{"compound": "VSe2 (vanadium diselenide)", "space_group": "C2/m", "method": "r2SCAN+rVV10", "Drude plasma frequency [eV]": 2.11, "root-mean-square Fermi velocity [×10⁵ m/s]": 2.81, "product of electrical resistivity ρ and carrier mean free path λ [×10⁻¹⁶ Ω m²]": 38.4, "smallest intraband plasma frequency [eV]": 0.77, "ħω_p (max) [eV]": 2.65, "figure of merit ρλ along the optimal transport axis [×10⁻¹⁶ Ω m²]": 24.7}
{"compound": "Ba3CaMg8", "space_group": "R3m", "method": "r²SCAN", "Fermi-level density of states [per eV per atom]": 0.99}
{"compound": "AuInSe3Sn", "space_group": "Cmcm", "method": "r2SCAN + SOC", "remark": "The undoped crystal's own electrons and holes change the coefficient by 10 μV/K or more up to 10¹⁹ per cm³ at 600 K and up to 10¹⁹ at 900 K, and the second set's often at heavier doping and lower temperature too. Those values hang on the gap, and on giving electrons and holes the same relaxation time. r2SCAN usually makes a gap too narrow. HSE06 gives these bands a gap of 0.63 eV", "undoped electrical conductivity over relaxation time at 300 K [×10¹⁸ per Ω m s]": 0.0025, "undoped electrical conductivity over relaxation time at 600 K [×10¹⁸ per Ω m s]": 0.21, "undoped electrical conductivity over relaxation time at 900 K [×10¹⁸ per Ω m s]": 1.2}
{"compound": "BaCuLuSeTe2", "space_group": "Cmcm", "method": "r2SCAN+rVV10", "Te-site Vzz [×10²¹ V/m²]": 9.49, "EFG asymmetry parameter η at the Te site": 0.03, "Se-site Vzz [×10²¹ V/m²]": 8.72, "EFG asymmetry parameter η at the Se site": 0.43}
{"compound": "chalcopyrite BeP2Sn", "method": "HSE", "calculated VBM–CBM gap [eV]": 1.64}
{"compound": "HfZn4Zr5", "space_group": "P4/mmm", "method": "r2SCAN with the coupling to phonons", "linear specific heat coefficient at the r2SCAN level [mJ/(mol K²)]": 22.66}
{"compound": "Eu2In", "space_group": "Pnma", "system": "(101)-oriented surface, top layer In, then Eu and 2 Eu", "method": "r²SCAN", "isotropic part of the surface stress tensor (positive for tension) [N/m]": 0.2}
{"compound": "ZnSTe (Te fraction 0.5)/InAlP (In fraction 0.25) heterojunction on GaAs0.71P0.29(110)", "method": "HSE06 + SOC", "hole barrier from the first layer into the second layer [eV]": 0.388, "calculated band gap Eg of the first layer [eV]": 2.21, "calculated band gap Eg of the second layer [eV]": 2.20}
{"compound": "Fe2O3", "space_group": "Pna21", "expt.": "Fe2O3 (R-3c): electronic permittivity 6.7 (single crystal, along c, infrared reflectivity); Fe2O3 (hematite, R-3c): refractive index 3.15, size of the birefringence 0.28 (at 589 nm, uniaxial negative)", "method": "r2SCAN+U and HSE06", "optical permittivity ε_opt": 5.60, "ionic contribution to the dielectric constant": 15.3, "refraction index": 2.37, "Δn": 0.027, "reflectivity below the band gap": 0.165, "clamped-ion polarisability [Å³ per formula unit]": 7.72}
{"compound": "ScSe2Tl", "space_group": "R-3m", "method": "HSE06 + SOC", "Seebeck coefficient S (undoped, DOS scattering, 600 K) [uV/K]": 739, "Seebeck coefficient S (undoped, DOS scattering, 900 K) [uV/K]": 499}
{"compound": "KScSeS", "space_group": "R3m", "system": "at 300 K", "method": "r²SCAN", "cubic-to-harmonic force ratio in percent at classical thermal displacements": 19, "4ph percentage of the scattering rate of heat-carrying modes": 8, "percentage of lattice thermal conductivity from wave-like tunnelling": 2}
{"compound": "Sc12ZrAl3", "space_group": "P4/mmm", "method": "r²SCAN", "worst-axis resistivity scaling figure of merit ρ0 × λ [×10⁻¹⁶ Ω m²]": 42.2, "spin polarization of the current [%]": 10}